Computed values

Within LDA, Ru$_{3}$Nb$_{2}$Ti (P4/mmm, No. 123) (remark: doubtful: it includes the strain energy of another functional's geometry) is found to have a formation energy of -0.35 eV atom⁻¹. VBiO$_{4}$ (Pmn2$_{1}$, No. 31) was studied in r²SCAN, where its density equals 6.04 g/cm3 and its atomisation energy per atom equals 5.11 eV atom⁻¹. Experiment gives VBiO4 (pucherite, Pbcn) a density of 6.69 g/cm³. Within PBE, Zr3TiNi2 (Fmm2) is found to have a density of 6.91 g/cm3, an atomisation energy per atom of 5.86 eV atom⁻¹ and a density of states at the Fermi level of 1.13 per eV per atom. Within r²SCAN, KNiGa8 (Fm-3m) is found to have a density of 5.38 g/cm3, an E$_{compound}$ − E$_{competing}$ phases of 101 meV atom⁻¹, an atomisation energy per atom of 2.94 eV atom⁻¹ and a density of states at the Fermi level of 0.17 per eV per atom. TlMn$_{2}$AsTe (I4mm, No. 107) was studied in r2SCANh, where its mean atomic volume equals 27.0 A^3/atom. Within WC, HfNi2Ga (Fm-3m) is found to have an electronic density of states near the Fermi level (within about 0.2 eV) of 0.702 states/eV per atom and a ⟨v$_{F}$⟩ of 3.620 10⁵ m/s. Lu$_{2}$CaO$_{4}$ (Pnma, No. 62) was studied in r2SCAN+rVV10, where its net magnetic moment μ equals 0.00 Bohr magnetons per atom. PdAg$_{2}$Cl$_{6}$ (R$\bar{3}$, No. 148) was studied in r2SCAN, averaged at 300 K, where its avg. m$_{h}$* equals 4.081 mₑ. TaMo (P4/mmm) (3 + 3 superlattice) was studied in PBEsol, where its density equals 14.04 g/cm3, its mean nearest-neighbor separation equals 2.756 Å, its a-axis length equals 3.187 Å, its unit cell dimension c equals 9.676 Å, its avg. distance from Mo to its 8 NNs equals 2.740 Å and its avg. distance from Ta to its 8 NNs equals 2.803 Å. Within r2SCAN+rVV10, BiIn$_{3}$Li (I4mm, No. 107) is found to have a net magnetic moment μ of 0.00 Bohr magnetons per atom. Within r2SCAN+rVV10, TaRb$_{3}$Se$_{4}$ (Pnma, No. 62) is found to have a mean atomic volume of 34.8 A^3/atom. Sn$_{4}$NiCs$_{4}$ (C2/c, No. 15) was studied in r²SCAN, where its density equals 4.72 g/cm3, its E$_{compound}$ − E$_{competing}$ phases equals 83 meV atom⁻¹ and its atomisation energy per atom equals 2.56 eV atom⁻¹. Within r2SCAN+rVV10, Zr$_{2}$HfCl$_{6}$ (Cm, No. 8) is found to have a mean atomic volume of 21.2 A^3/atom. Be$_{7}$Ni$_{2}$Co (P4/mmm, No. 123) was studied in r²SCAN, where its density equals 4.75 g/cm3, its atomisation energy per atom equals 4.31 eV atom⁻¹ and its density of states at the Fermi level equals 0.265 per eV per atom. Ti$_{5}$Cu$_{3}$LiO$_{6}$ (I4mm, No. 107) was studied in r²SCAN, where its density equals 5.92 g/cm3, its E$_{compound}$ − E$_{competing}$ phases equals 174 meV atom⁻¹, its atomisation energy per atom equals 5.67 eV atom⁻¹ and its density of states at the Fermi level equals 0.46 per eV per atom. InCsGeTe$_{4}$ (C2, No. 5) was studied in r2SCAN+rVV10, where its density equals 4.94 g/cm3 and its atomisation energy per atom equals 3.03 eV atom⁻¹. PbF$_{2}$ (P4/nmm, No. 129) was studied in HSE06, where its calculated bandgap equals 5.22 eV. When PbF2 (CaF2 type, Fm-3m) is measured, the band gap is 5.0 eV (approximate). CaMgO2 (R-3m) was studied in r²SCAN, where its density equals 3.48 g/cm3, its E$_{compound}$ − E$_{competing}$ phases equals 93 meV atom⁻¹ and its atomisation energy per atom equals 5.37 eV atom⁻¹. Fr2SiF6 (Fm-3m) was studied in HSE06, where its calculated bandgap equals 8.50 eV. Within r²SCAN, hcp Y (P6$_{3}$/mmc, No. 194) (spin-unpolarized) is found to have a formation energy of 0.04 eV atom⁻¹. CuRu$_{2}$Mn$_{6}$ (I4/mmm, No. 139) was studied in r²SCAN, where its density equals 8.07 g/cm3, its atomisation energy per atom equals 4.10 eV atom⁻¹ and its density of states at the Fermi level equals 0.69 per eV per atom. ordered As$_{2}$Te$_{0.5}$Se$_{2.5}$ (Cm, No. 8) was studied in r2SCAN+rVV10, where its density equals 4.79 g/cm3, its E$_{compound}$ − E$_{competing}$ phases equals 35 meV atom⁻¹ and its atomisation energy per atom equals 2.91 eV atom⁻¹. Within r²SCAN, Hf$_{3}$O$_{4}$F$_{4}$ (Cmmm, No. 65) is found to have a mean atomic volume of 13.6 A^3/atom. Within r2SCAN+rVV10, In$_{2}$BaAs$_{2}$ (P2/m, No. 10) is found to have a density of 5.81 g/cm3, an E$_{compound}$ − E$_{competing}$ phases of -17 meV atom⁻¹ and an atomisation energy per atom of 3.54 eV atom⁻¹. Within PBEsol, CsNaS (P4/nmm) (at 1 GPa) is found to have a lowest zone-centre optic mode frequency (negative when imaginary) of 57.39 cm^-1, a κ$_{l}$,avg (300 K) of 1.733 W m-1 K-1, a 300 K lattice thermal conductivity (LTC) transverse to the c axis of 1.898 W m-1 K-1, a lattice contribution to the c-axis thermal conductivity at 300 K of 1.402 W m-1 K-1 and an average lattice thermal conductivity of the isotopically pure crystal at 300 K of 1.734 W m-1 K-1. A sheet of ZrS2 was studied in PET-OMAD-S+D3(BJ) (machine-learned potential), where its lowest zone-centre optic mode frequency (negative when imaginary) equals 154.1 cm^-1. LaLiP (P6$_{3}$/mmc, No. 194) was studied in BEEF-vdW, where its density equals 4.66 g/cm3 and its density of states at the Fermi level equals 0.48 per eV per atom. Sc5GeSi2 (Cmcm) was studied in r²SCAN, where its mean atomic volume equals 19.8 A^3/atom. V$_{5}$K$_{3}$O$_{14}$ (P31m, No. 157) was studied in r2SCAN+U, where its mean atomic volume equals 14.9 A^3/atom. In the lab, V5K3O14 (P31m) shows a volume of 14.72 Å³/atom (100 K, diffraction). Within r2SCAN+rVV10, CuBiSe$_{2}$ (Pnma, No. 62) is found to have a first-stage gravimetric selenium release capacity of 9.2 %. Mg$_{4}$Li$_{3}$Ge$_{4}$ (P$\bar{4}$3m, No. 215) was studied in r²SCAN, where its optical transmission window width above the lowest-energy plasmon equals 0.00 eV, its width of the hyperbolic energy window equals 0.00 eV, its C* value in CIELAB colour space equals 64, its CIE L* equals 77, its a* (CIE 1976 L*a*b*) equals 6 and its color coordinate b* equals 63. Ta$_{3}$N$_{5}$ (Cmcm, No. 63) was studied in r²SCAN, where its B equals 260 GPa, its G equals 109 GPa and its Young's modulus equals 286 GPa.